Calculated properties

## rock-salt SrS in Fm-3m
PBEsol on HSE06 bands + SOC results
300 K electron mobility averaged over x, y and z: 55.19 cm² V⁻¹ s⁻¹

## CaSO₄·2H₂O gypsum
an optimally tuned hybrid results
calculated energy gap: 10.12 eV

## ScAg2 in I4/mmm
PET-OMAD-S (machine-learned potential) results
G_VRH: 38.66 GPa
Hill-averaged Young's modulus: 102.5 GPa
C11: 118.1 GPa
C12: 101.2 GPa
C13: 67.48 GPa
C33: 176.2 GPa

## alpha′-Ag₃In in Pm3̄m, cubic, at 5 GPa
rev-vdW-DF2 results
mean Fermi speed: 12.71 10⁵ m/s

## Bi1 Ga1 O3 in R3c, rhombohedral
r2SCAN, of the electrons alone, at long wavelengths results
RI: 2.349
birefringence: 0.066

## defect chalcopyrite cadmium indium selenide
PET-OMAD-S (machine-learned potential) results
ΔE_f: -0.54 eV/atom

## Nb3Sb in Pm-3n
GGA-PBE results
remark: without LO-TO splitting
top zone-centre optical mode: 234 cm^-1
lab value: highest zone-centre phonon 257 cm⁻¹ (single crystal, 283 K, Raman scattering)

## Al3 Ni1 Pt1 Rh1 in P4mm, tetragonal
GGA-PBEsol results
ΔE_f: -0.89 eV/atom